Computed values

Calculations on BrCl₂CsSn in P4/mbm with r2SCAN+rVV10 yield a calculated lowest direct bandgap of 0.81 eV. Measurements on BrCl2CsSn (alloy, Pm-3m) find a band gap of 2.42 eV (diffuse reflectance).
Calculations on CaCdMg₂S₄ in Pmn2₁ with r2SCAN yield a calculated density of 2.71 g/cm^3, an energy relative to competing phases of 97 meV atom⁻¹ and a cohesive energy per atom of 3.86 eV atom⁻¹.
Calculations on a (101)-oriented surface of β1-NiZn (no spin) with r2SCAN yield a surface energy σ of 1.67 J m⁻².
With r2SCAN, we obtain for Mg2AlO2(BO3) in P2/m an average volume per atom of 8.9 Å^3/atom.
With r2SCAN+rVV10, we obtain for sulvanite-type Cu3TaS4 in P-43m a calculated density of 5.13 g/cm^3, an energy relative to competing phases of -39 meV atom⁻¹ and a cohesive energy per atom of 4.83 eV atom⁻¹.
With RPBE against the same structure, we obtain for Br₄Cs₂I₂Pd in I4/mmm (compare: structure) a RPBE energy above the lower-energy polymorph in the attempt's report of 9 meV atom⁻¹.
Calculations on HfTe in P6̄m2 with PBEsol yield a net magnetic moment μ of 0.00 μ_B/atom.
With rev-vdW-DF2, we obtain for a freestanding sheet of STeW in R3m (2 layers) a cleavage energy of 0.57 J m⁻².
Calculations on Mg₂MoN₄Sr in I4̄2m with HSE06 yield a calculated lowest direct bandgap of 3.42 eV.
With PBEsol, we obtain for As₂GeHf₃Ru₃ in P6̄2m a ΔEf of -0.83 eV atom⁻¹.
With PBE, we obtain for GeMgN₂ in R3m (+2.4% biaxial strain in the (0001) plane) an average volume per atom of 12.9 Å^3/atom.
With optB86b-vdW, at 0 K, by one route, we obtain for Pm2GeBr2 in R-3m a Psp of 0.0 μC cm⁻².